First-principles data

At the a learned potential, quasi-harmonic to first order, on a structure that the potential relaxed and DFT didn't level, rock-salt MnO (Fm-3m) shows a thermal expansion along c at 300 K by a learned potential of 11.6 10⁻⁶/K. Measurements on it find a linear thermal expansion coefficient of 13.3 10⁻⁶/K (298 K, synchrotron powder XRD).

According to PET-OMat, quasi-harmonic to first order, on a structure that the potential relaxed and DFT didn't, AsPa<sub>7</sub> (Fm-3m) has a thermal expansion along c at 300 K by a learned potential of 1.7 10⁻⁶/K.

According to a learned potential, quasi-harmonic to first order, on a structure that the potential relaxed and DFT didn't, InPd<sub>4</sub>Tb<sub>3</sub> (Im-3m) has a thermal expansion along c at 300 K by a learned potential of 16.1 10⁻⁶/K.

At the a learned potential, quasi-harmonic to first order, on a structure that the potential relaxed and DFT didn't level, Ge<sub>4</sub>Ir<sub>3</sub>La<sub>2</sub> (Cmcm) shows a thermal expansion along c at 300 K by a learned potential of 7.9 10⁻⁶/K.

According to PET-OMat, quasi-harmonic to first order, on a structure that the potential relaxed and DFT didn't, B<sub>8</sub>Co<sub>2</sub>LuMg (Amm2) has a thermal expansion along c at 300 K by a learned potential of 5.5 10⁻⁶/K.

According to a learned potential, quasi-harmonic to first order, on a structure that the potential relaxed and DFT didn't, B<sub>6</sub>Co<sub>2</sub>Gd (Immm) has a thermal expansion along c at 300 K by a learned potential of 6.8 10⁻⁶/K.

According to a learned potential, quasi-harmonic to first order, on a structure that the potential relaxed and DFT didn't, La<sub>7</sub>Lu (Fm-3m) has a thermal expansion along c at 300 K by a learned potential of 6.6 10⁻⁶/K.

According to a learned potential, quasi-harmonic to first order, on a structure that the potential relaxed and DFT didn't, BMgPbPd<sub>6</sub> (F-43m) has a thermal expansion along c at 300 K by a learned potential of 11.6 10⁻⁶/K.